monoclinic Au1 Ge1 Y2 (P2<sub>1</sub>/m, No. 11) / r²SCAN / volume 24 Å³/atom
rhombohedral B2 Ba1 O6 Pu1 (R-3, No. 148) / r2SCAN+U / energy above hull 57 meV/atom / density 5.77 g/cm³
tetragonal Ni1 Pt2 (I4/mmm, No. 139) / DFT-LDA / energy of formation -0.1 eV/atom
tetragonal Ga2 La1 (I4<sub>1</sub>/amd, No. 141) / r²SCAN / volume 24 Å³/atom; vs lab value: Ga2 La1 (P6/mmm): volume 23.72 Å³/atom (293 K, diffraction)
tetragonal Ba3 F2 O5 Sc2 (I4/mmm, No. 139) / HSE / calculated least direct gap 4.23 eV / calculated band gap with spin-orbit coupling 4.23 eV / density 5.19 g/cm³ / energy above competing phases 65 meV/atom
marcasite LiO<sub>2</sub> (010) surface, O termination above Li, from the bulk band edges / r²SCAN / surface ionization energy 5.6 eV
monoclinic Al1 S4 Sr1 Y1 (P2<sub>1</sub>/m, No. 11) / r²SCAN / nearest neighbours (Al–S) 2.20 Å / nearest neighbours (Y–S) 2.74 Å / nearest neighbours (Sr–S) 2.89 Å
tetragonal Al3 Co2 Fe1 (103) surface (P4/mmm, No. 123), Al3 Co2 Fe1 termination above Al3 Co2 Fe1 / r²SCAN / outer atoms move out from slab middle (Al) 0.09 Å / outer atoms move out from slab middle (Co) -0.02 Å / outer atoms move out from slab middle (Fe) -0.07 Å